Simulation summary

We ran GGA-PBE on marcasite-type RuSb<sub>2</sub> and found that its lattice constant a is 6.020 Å, its lattice constant b is 6.741 Å, its lattice constant c is 3.224 Å, its density is 8.748 g/cm³, its mean distance to the nearest neighbour is 2.649 Å and its mean distance from Ru to its 6 nearest neighbours is 2.668 Å. Experiment gives RuSb2 (Pnnm) a = 5.951, b = 6.674, c = 3.179 Å (X-ray diffraction, on the paper's own axes) and a density of 9.063 g/cm³ (loellingite, 298 K).

When gamma-CuI in F-43m is calculated with GGA-PBE, the volume is 28.5 Å³/atom. As measured, it has a volume of 27.74 Å³/atom (diffraction).

We ran r²SCAN on Mo<sub>3</sub>B in P422 and found that its density is 9.37 g/cm³, its energy above competing phases is 229 meV/atom, its cohesive energy is 5.80 eV/atom and its states at Fermi level is 0.59 per eV per atom.

We ran r²SCAN+U on Cu2MnF6 in P21/c and found that its formation energy is -2.21 eV/atom.

When PbCl2-type SnCl<sub>2</sub> is calculated with HSE, the calculated least direct gap is 4.22 eV. Experiment gives it a band gap of 3.9 eV (300 K, diffuse reflectance).

We ran r²SCAN+U on Li<sub>4</sub>FeO<sub>5</sub> in P-1 and found that its largest atomic moment is 2.51 μB, its magnetisation is 0.00 T and its lead of parallel spins over the best other order is -28 meV per magnetic atom.

When ordered LiBr<sub>0.5</sub>Cl<sub>0.5</sub>O<sub>2</sub> in Cm is calculated with r²SCAN+rVV10, the static dielectric constant is 4.7.

When K<sub>2</sub>HfCl<sub>6</sub> in I4/m is calculated with HSE, the calculated least direct gap is 5.55 eV.

When CuGa<sub>2</sub>PN<sub>4</sub> in I-4 is calculated with r²SCANh, the volume is 10.3 Å³/atom.

When phosphorus-site oxygen (next to 1 B) in Al<sub>3</sub>B<sub>2</sub>P<sub>2</sub>As<sub>3</sub> in R3m (site fraction 1/6) is calculated with HSE (remark: doubtful), the net spin moment of the cell is 0.497 μB and the largest spin moment on one atom is 0.018 μB.

We ran GGA-PBE on 2H-SiC ((10-10) plane strained biaxially by +1%) and found that its energy relative to the unstrained cell is 2.963 meV/atom and its mean in-plane stress, positive in tension is 5.209 GPa.

When La<sub>3</sub>SiCl<sub>2</sub> in Immm (spin polarisation off) is calculated with r²SCAN, the density is 5.23 g/cm³, the cohesive energy is 4.80 eV/atom and the states at Fermi level is 0.619 per eV per atom.

We ran r²SCAN on Mn<sub>4</sub>PbSb<sub>3</sub> in P-6m2 and found that its net magnetic moment is 1.84 μB/atom.

We ran GGA-PBEsol on zinc-blende InP in F-43m (at 8 GPa) and found that its volume is 23.0 Å³/atom. As measured, InP (F-43m) at ambient pressure has a volume of 25.03 Å³/atom (diffraction).

When UNCl3 in Cmcm is calculated with HSE, the calculated band gap is 2.67 eV.

We ran r²SCAN+rVV10 on MgPtO<sub>3</sub> in R-3 and found that its density is 8.33 g/cm³, its energy above competing phases is 9 meV/atom and its cohesive energy is 4.91 eV/atom.

We ran GGA-PBEsol on Sc<sub>4</sub>N<sub>2</sub>S<sub>3</sub> in C2/m (compare: mixture) and found that its band gap in PBEsol is 1.25 eV.

When body-centered cubic W is calculated with AM05, the volume is 15.7 Å³/atom. In experiments on W (Im-3m), the volume is 15.85 Å³/atom (298 K, diffraction).

We ran PW91 on YAsO4 in I41/amd (on the lattice of YPO4) and found that its calculated band gap is 4.09 eV.

We ran HSE on CsAuO<sub>2</sub> in Cmcm and found that its calculated least direct gap is 3.65 eV.

We ran GGA-PBEsol on Ca<sub>2</sub>N in R-3m ((0001) plane strained biaxially by -0.75%) and found that its lattice constant a is 3.531 Å, its lattice constant c is 19.06 Å, its density is 2.279 g/cm³, its mean distance to the nearest neighbour is 2.391 Å, its shortest distance from Ca to its first shell of neighbours is 2.391 Å and its longest distance from Ca to its first shell of neighbours is 2.391 Å. As measured, unstrained Ca2N (R-3m) has a = 3.627, c = 18.972 Å (298 K, diffraction).

When phenakite (Be<sub>2</sub>SiO<sub>4</sub>) is calculated with r²SCAN+rVV10, the static dielectric constant is 5.9. Measurements on Be2SiO4 (R-3) find a static permittivity of 6.21 (phenacite, single crystal, at 1 MHz, average over directions, two-terminal with edge corrections).

We ran SevenNet-0 (machine-learned potential) on CoNi<sub>3</sub>Al<sub>4</sub> in Im-3m and found that its energy of mixing from NiAl and CoAl in the Pm-3m structure is 1.976 meV/atom.

When SrMg<sub>2</sub>Si<sub>2</sub> in P-3m1 is calculated with GGA-PBEsol, the calculated band gap is 0.00 eV.

When AgI in P3m1 is calculated with r²SCAN, the net magnetic moment is 0.00 μB/atom.

When YAlAc<sub>2</sub>O<sub>6</sub> in Fm-3m is calculated with r²SCAN, the volume is 13.5 Å³/atom.

When CoAlBO<sub>4</sub> in I-4 (transition: Néel) is calculated with PBE force theorem, Monte Carlo, the Néel temperature by the force theorem is 26 K.

We ran GGA-PBEsol on anatase (TiO<sub>2</sub>) ((110) plane strained biaxially by +3%) and found that its lattice constant a is 3.770 Å, its lattice constant c is 9.851 Å, its density is 3.796 g/cm³, its mean distance to the nearest neighbour is 1.939 Å, its shortest distance from O to its first shell of neighbours is 1.939 Å and its longest distance from O to its first shell of neighbours is 2.008 Å. Measurements on unstrained TiO2 (anatase, I41/amd) find a = 3.78, c = 9.51 Å (single crystal) and a density of 3.84 g/cm³ (specific gravity).

When RaSrSbH in P4/nmm is calculated with HSE, the calculated band gap is 1.20 eV.

We ran HSE on otavite (CdCO<sub>3</sub>) in R-3c and found that its electronic permittivity is 2.97, its lowest optical vibration at Γ is 103 cm⁻¹ and its highest vibration at Γ, with the longitudinal shift is 1592 cm⁻¹.

When ScBrF2 in P4/mmm is calculated with r²SCAN, the net magnetic moment is 0.00 μB/atom.

When Co4NiPt in C2/m is calculated with r²SCAN, the density is 11.65 g/cm³, the energy above competing phases is 66 meV/atom, the cohesive energy is 4.89 eV/atom and the states at Fermi level is 0.98 per eV per atom.